formula, symmetry, case, functional, remark, result, observed
C26H32N2O8, P-1, -, r2SCAN+rVV10 shifted to the HSE06 gap, -, real part of the refractive index at 589 nm with the electric field 36° off the b axis 1.62; refractive index for 589 nm light polarised at an angle of 32° to the a-axis 1.69; refractive index at 589 nm at 51° to the c axis 1.79, -
Ba₂Se₃S, P1, -, r2SCAN+rVV10, -, zz component of the S electric-field-gradient tensor in its principal axis system 26.1 ×10²¹ V/m²; asymmetry parameter η of the S EFG tensor 0.10; magnitude of the S quadrupole coupling constant 43.9 MHz; highest-frequency S NQR line 22.0 MHz, -
AgMnTeO₆, P3̄1c, -, r2SCAN meta-GGA, -, highest magnetic moment on any atom 2.45 μB; spontaneous magnetization 0.22 T; magnitude of the spin polarisation P at the Fermi energy 100 %; energy of the lowest non-ferromagnetic order relative to the ferromagnetic state -52 meV per magnetic atom, -
PrOBr, P4/nmm, N replacing O, DD-RSH-CAM, 4f levels left out, E(0/+2) - E_VBM 1.96 eV; E_CBM - E(0/+2) 4.46 eV; E(-1/0) - E_VBM 2.17 eV; E_CBM - E(-1/0) 4.25 eV, -
tolovkite (IrSbS), -, -, HSE06 hybrid DFT, -, electronic part of the relative permittivity (εel) 13.2; refractive index n 3.64; double refraction 0.000; below-bandgap Fresnel reflectance 0.324; high-frequency polarizability α∞ 10.7 Å³ per formula unit, -
HfRuAl5, P4/mmm, -, r2SCAN meta-GGA, -, plasma energy 5.27 eV; RMS Fermi velocity 7.09 ×10⁵ m/s; bulk resistivity × electron mean free path 13.1 ×10⁻¹⁶ Ω m²; smallest intraband plasma frequency 4.93 eV; highest plasma frequency ωp in any direction 5.43 eV; resistivity–mean free path product along the best axis 12.2 ×10⁻¹⁶ Ω m², -
Y₃PtGe₃, C2/m, -, r2SCAN meta-GGA, -, single-crystal elastic constant C46 8.1 GPa, -
AuAlCr₄S₈, F4̄3m, -, r2SCAN+SOC, -, magnetic anisotropy constant K -0.052 MJ/m³; MAE -0.021 meV per magnetic atom, -
rutile SnO₂, P4₂/mnm, In replacing Sn paired with In replacing Sn, HSE06 hybrid DFT, shallow levels aren't counted, max. stable charge state 1 e; most negative stable charge state -2 e, -
AcAuSbH, P3m1, -, HSE06 hybrid DFT, -, calculated direct band gap 1.22 eV; calculated band gap with SOC 0.21 eV; calculated direct band gap with SOC 1.05 eV, -
Hf₄GaN₂, Cmcm, "gap: HSE06, wavelength: 365, period: 40, width: 12, height: 150", "Meep, on r2SCAN", -, wire-grid polarizer extinction ratio at 365 nm 26.0 dB; transmittance of the wire-grid polariser at a wavelength of 365 nm 81 %, -
Ba₃SrIrO₆, R3̄c, -, r2SCAN meta-GGA, -, energy above hull (E_hull) 0.0 meV per atom; atomization energy per atom 5.37 eV/atom; crystal density 7.08 g/cm^3; SOC-corrected formation energy -2.466 eV/atom, -
BaInGaF₆, P3m1, Si replacing Ga, r2SCAN with HSE06 band edges, -, unpaired-spin count for q = +1 0.00; unpaired-spin count for q = 0 1; unpaired-spin count for q = -1 0.00, -
LaZrPd₂Ge₂, P3̄m1, -, HSE06 hybrid DFT, doubtful: it includes the strain energy of another functional's geometry, formation energy -1.06 eV/atom, -
La₄P₃Se, Cmmm, -, r2SCAN+rVV10, -, interband contribution to ε2 at 3 eV 6.3; interband contribution to ε2 at 5 eV 7.5, -
CoNiCuAl, F-43m, -, r2SCAN meta-GGA, -, DOS(EF) 0.39 per eV per atom, -
double perovskite La₂NiPtO₆, -, -, r2SCAN+U, -, effective mass of electrons along the crystallographic b axis 1.8 m_0; electron effective mass in a direction tilted 3 degrees from the c axis 1.9 m_0; CB effective mass me* at 3° from the a* direction 2.0 m_0, -
KAsSe₂, Cc, "I replacing Se (site 2 of 4), 1 out of 16", mBEEF, -, net spin magnetic moment per cell 1.004 μB; largest local magnetic moment (spin contribution) 0.245 μB, -
V₂O₅, C2/m, -, r2SCAN+rVV10, -, largest principal value of the r2SCAN BTE lattice thermal conductivity tensor at 300 K 11.76 W/mK, -
Sc₇AlN₈, P2/m, "neutral Sc monovacancy (site 1 of 5), supercell size: 32 atoms", r2SCAN meta-GGA, -, mean outward displacement of first-shell atoms from the defect site 0.133 Å; largest displacement of a host atom 0.167 Å, -
AlB₂(101̄1) [P6/mmm]/ZnGa₂O₄(110) [Fd3̄m], -, -, r2SCAN+rVV10, -, smallest cross-interface atomic separation 1.77 Å; interfacial dipole energy -0.45 eV, -
hcp Sc, -, -, vdW-DF-cx, -, longitudinal sound speed 5.70 km s⁻¹; transverse acoustic velocity 3.29 km s⁻¹; characteristic Debye temperature Θ 378 K, "longitudinal speed of sound 5.57 km/s (polycrystal, transducer transit time), transverse speed of sound 3.07 km/s, Debye temperature 346 K (calorimetric)"
amorphous Sn61Ge25In14 oxide, -, -, r2SCAN+rVV10, a learned potential made the glass; this method failed its lab check; its conductivities tend to be low, Allen-Feldman thermal conductivity at 100 K 0.431 W/mK; Allen-Feldman thermal conductivity at 150 K 0.575 W/mK; Allen-Feldman thermal conductivity at 200 K 0.674 W/mK; Allen-Feldman thermal conductivity at 250 K 0.743 W/mK; Allen-Feldman thermal conductivity at 400 K 0.852 W/mK; Allen-Feldman thermal conductivity at 500 K 0.885 W/mK, -
RhTe(101̄0) [P6₃/mmc]/InN(112̄0) [P6₃mc], -, -, r2SCAN+rVV10, this method failed a lab check: work of separation, ideal work of separation 0.714 J/m², -